HSE12 run on ZrMoZn4 [F-43m, no. 216] finished: computed band gap = 0.00 eV
HSE06 run on Bi2OSe2 [Cmc2_1, no. 36] finished: computed band gap = 1.60 eV
mBEEF run on H2CoO2, sheet, spins parallel finished: computed band gap = 0.00 eV
HSE06 run on Pr4O4(AsO4)Br [P4_2/m, no. 84] (remark: 4f levels left out) finished: computed band gap = 5.56 eV
HSE06 run on C24H12I4N2 [P-1, no. 2] finished: computed band gap = 2.06 eV
HSE06 run on KLi2F3 [Immm, no. 71], ε_biax = -1.6% in the (010) plane finished: computed band gap = 9.49 eV
sX-LDA run on Cs2AgIrCl6 [Fm-3m, no. 225] finished: computed band gap = 2.07 eV
r2SCAN run on HfFe5 [F-43m, no. 216] finished: computed band gap = 0.00 eV
WC run on La2CuZn [Pmm2] finished: computed band gap = 0.00 eV
HSE06 run on Ga5AlN6 [Cmmm, no. 65] finished: computed band gap = 2.02 eV
r2SCAN run on Mg2Au2Bi [P4/mbm, no. 127] finished: computed band gap = 0.00 eV
HSE06 run on KNaCoO3 [C2/c] finished: computed band gap = 2.30 eV
TASK run on PbO [Imm2, no. 44], +1.6% (001) biaxial strain, out-of-plane dimension fixed finished: computed band gap = 2.53 eV [experiment: unstrained PbO (phase not stated): band gap 2.8 eV]
HSE06 run on LiTaO3 [Pnma, no. 62] finished: computed band gap = 4.27 eV [experiment: LiTaO3 (R3c): band gap 4.8 eV (powder, UV-vis diffuse reflectance)]
r2SCAN run on ZnYSn2 [I4/mmm, no. 139] finished: computed band gap = 0.00 eV
PBEsol+D3(BJ) run on Sn7GeAs8Se8 [P2], at 4 GPa finished: computed band gap = 0.88 eV
GW (G0W0 from r2SCAN) run on RbGeIO6 [P312] finished: computed band gap = 5.66 eV
PBEsol run on Y8C2BiAs3 [Amm2, no. 38] finished: computed band gap = 0.00 eV
HSE06 run on Ba4SiAs4 [P-43n, no. 218] finished: computed band gap = 1.60 eV
PBEsol+DMFT run on RuNi8 [I4/mmm, no. 139] finished: computed band gap = 0.00 eV
B3PW91 run on B4BiAsSb2 [Amm2, no. 38] finished: computed band gap = 1.62 eV
r2SCAN run on Ni6IrCu [Fm-3m, no. 225] finished: computed band gap = 0.00 eV
HSE06 run on LiBaB3S6 [Cc] finished: computed band gap = 3.84 eV
r2SCAN+rVV10 run on CrV2Te6 [C2/m, no. 12] finished: computed band gap = 0.00 eV